Simulation summary

| Compound | Space group | Case | Functional | Remark | Result | expt. |
|---|---|---|---|---|---|---|
| SrZn2InAl intermetallic | I4mm | - | DFT (r2SCAN) | - | states at the Fermi level 0.35 per eV per atom | - |
| sodium silver hafnium sulfide (NaAg3HfS4) | P-43m | +1.12% [001]/[110] shear strain | optB88-vdW | - | energy relative to the unstrained cell -0.528 meV/atom; shear stress 0.085 GPa | - |
| Rb2USb2Se6 | C2/m | - | r²SCAN+rVV10 | - | mean Bader charge (Rb) 0.81 e; mean Bader charge (U) 1.97 e; mean Bader charge (Sb) 1.08 e; mean Bader charge (Se) -0.96 e | - |
| Mg2Cd2S3Te | Cmmm | - | MS-PBEl | - | density of states within about 0.2 eV of the Fermi level 0.083 states/eV per atom | - |
| iridium gallium sulfide (Ir3Ga2S2) | R-3m | - | DFT (r2SCAN) | - | permittivity at 633 nm (ε1) 2.2; permittivity at 633 nm (ε2) 25 | - |
| Sc5Cu4Ag intermetallic | P4/mmm | - | DFT (r2SCAN) | - | plasma frequency 4.98 eV; rms Fermi velocity 5.11 ×10⁵ m/s; resistivity times mean free path 10.6 ×10⁻¹⁶ Ω m²; lowest plasma frequency 4.62 eV; highest plasma frequency 5.14 eV; resistivity times mean free path along best axis 9.63 ×10⁻¹⁶ Ω m² | - |
| NiPdPt2 intermetallic | R-3m | - | DFT (r2SCAN) | - | formation energy -0.12 eV/atom | - |
| BaMnV2O8 | P-3 | - | r²SCAN with spin–orbit coupling | - | spin magnetisation 0.21 T | - |
| Ba2Pd6InSn intermetallic | C2/m | - | DFT (r2SCAN) | - | mean Bader charge (Ba) 1.34 e; mean Bader charge (Pd) -0.57 e; mean Bader charge (In) 0.37 e; mean Bader charge (Sn) 0.35 e | - |
| Pm-3m MgAu(110) on R-3m YOF(0001) | - | - | r²SCAN+rVV10 | this method failed a lab check: work of separation | work of separation 0.619 J/m² | - |
| Al4GeSb2Se | I-42m | - | DFT-PBEsol | - | bulk modulus 56 GPa | - |
| Ni6RhPd | P4/mmm | - | DFT (r2SCAN) | - | site moments (Rh) 0.89 μB; site moments (Pd) 0.26 μB | - |
| HfCu3 intermetallic | Fm-3m | - | DFT (r2SCAN) | - | bulk modulus 154 GPa | - |
| Ru2TaGe | I4/mmm | - | DFT (r2SCAN) | - | mean Bader charge (Ru) -0.72 e; mean Bader charge (Ta) 1.39 e; mean Bader charge (Ge) 0.05 e | - |
| Ba3InGa3 intermetallic | C2/m | - | DFT (r2SCAN) | - | plasma frequency 1.52 eV; rms Fermi velocity 2.25 ×10⁵ m/s; resistivity times mean free path 52.9 ×10⁻¹⁶ Ω m²; lowest plasma frequency 1.42 eV; highest plasma frequency 1.58 eV; resistivity times mean free path along best axis 48.7 ×10⁻¹⁶ Ω m² | - |
| cobalt tin fluoride (CoSnF6) | R-3 | - | r²SCAN+rVV10 | doubtful: it relaxed to a cell whose proportions differ from the given one's by over 8% | volume 12.7 Å³/atom | volume 13.65 Å³/atom (diffraction) |
| barium gold gallium antimonide (Ba2Au3Ga4Sb) | P-4m2 | - | DFT (r2SCAN) | - | plasma frequency 3.40 eV; rms Fermi velocity 5.62 ×10⁵ m/s; resistivity times mean free path 25.0 ×10⁻¹⁶ Ω m²; lowest plasma frequency 1.72 eV; highest plasma frequency 3.99 eV; resistivity times mean free path along best axis 18.6 ×10⁻¹⁶ Ω m² | - |
| vanadium gold nitride (V2AuN) | R-3m | - | DFT (r2SCAN) | - | volume 12.3 Å³/atom | - |
| Ba2RhAu intermetallic | Amm2 | - | DFT (r2SCAN) | - | mean interband ε2 from 800 to 2500 nm 26 | - |
| TiV3W4 | Pmmm | - | DFT (r2SCAN) | - | calculated band gap 0.00 eV | - |
| K2V2S5 | C2/c | double counting: following, bands: r2scan, kelvin: 600 | r²SCAN+DMFT at 600 K, paramagnetic | - | gap of the paramagnet by DMFT 0.0 eV; paramagnet's largest lasting local moment along one axis by DMFT 0.81 μB; largest instantaneous local moment along one axis by DMFT 1.83 μB | - |
| Mn2Pt5Cu intermetallic | I4/mmm | - | DFT (r2SCAN) | - | magnetic moment 1.08 μB/atom | - |
| wurtz-stannite Li2CdSiS4 | - | lithium-on-silicon antisite defect (Li_Si), under the most favorable growth conditions for the defect | r²SCAN with HSE06 band edges | - | formation energy with Fermi level in mid gap 2.46 eV | - |
| cesium platinum boride (CsPt2B2) | C2/m | - | DFT (r2SCAN) | - | mean Bader basin volume (Cs) 40.2 Å³; mean Bader basin volume (Pt) 25.2 Å³; mean Bader basin volume (B) 10.2 Å³ | - |